First-principles data

We ran HSE06 on PrBr3 in P63/m and found that its optical dielectric constant is 4.15, its refractive index is 2.04, its optical anisotropy Δn is 0.084, its reflectance in the transparent region below the gap is 0.117 and its electronic polarizability volume is 14.8 Å³ per formula unit. We ran r2SCAN+rVV10 on AgSn₄Te₅ in I4/mmm and found that its volume per atom is 29.9 A^3/atom. We ran r2SCAN on TaTi₃ in Pmm2 and found that its ΔEf is 0.08 eV per atom. We ran r2SCAN+rVV10 on Zn2(O2)F4 in Cm and found that its me*[100] is 2.9 m₀ and its me*[010] is 6.4 m₀. We ran derived from HSE06, and from the study of self-trapping (r2SCAN, with the carrier's self-interaction removed), with any spin-orbit correction on CaO₅WZn in C2/m and found that its calculated bandgap with any SOC correction, minus the depth of the electron polaron level is 2.16 eV. When GeSSe in Ima2 is calculated with rVV10, the minimum optical phonon frequency ω_min at the Γ point (imaginary modes negative) is 65.97 1/cm. We ran r2SCAN+rVV10 on Cl₉Cs₃Pu₂Sr in P-3m1 and found that its magnitude of the Pu spin magnetic moment with spin-orbit coupling is 5.19 Bohr magnetons and its total spin moment M_spin with spin–orbit coupling (SOC) is 11.68 μB per formula unit. We ran PBEsol on BaKSb in P6₃/mmc and found that its incompressibility is 25 GPa. We ran r2SCAN on NbVMn6 in P4/mmm and found that its magnetization M is 0.28 μ_B/atom. We ran r2SCAN on SrCu4AsP2 in P4/mmm (remark: metallic, and in good metals electrons carry most of the heat) and found that its bulk modulus divided by modulus of rigidity is 2.19, its vl is 5.05 km/s, its speed of sound (transverse waves) is 2.69 km/s, its average elastic wave velocity vm is 3.01 km/s, its Debye temperature is 355 K and its minimal lattice thermal conductivity (k_min) is 0.91 W/m-K. When Ga₃Pt₄SnY₂ in P-4m2 is calculated with r2SCAN, the wavelength at the reflectance minimum is 400 nm and the dip reflectance is 38 %. We ran HSE06 on AuGaO₂ in R-3m (under 10 GPa pressure) and found that its volume per atom is 11.4 A^3/atom. When Tl2Y2UTe6 in C2/m is calculated with r2SCAN+rVV10, the CBM effective mass is 4.60 m₀. We ran r2SCAN on Pa₈S₁₇Zr in C2/m and found that its local magnetic moment on Zr is 0.21 Bohr magnetons. We ran r2SCAN on bronze-phase O₂Ti (uniaxially strained by +0.5% along [010]) (remark: without LO-TO splitting) and found that its highest Γ-point phonon frequency is 850 1/cm. Measurements on O2Ti (C2/m) find a highest zone-centre phonon of 857 cm⁻¹ (nanostructure, Raman spectroscopy). We ran r2SCAN on KYS2 in P-3m1 (on the lattice of KBiS2) and found that its minimum optical phonon frequency ω_min at the Γ point (imaginary modes negative) is 72.31 1/cm, its average high-frequency dielectric constant is 4.272, its static refractive index n(0) averaged over directions is 2.067 and its signed birefringence (nε − nω) is -0.238.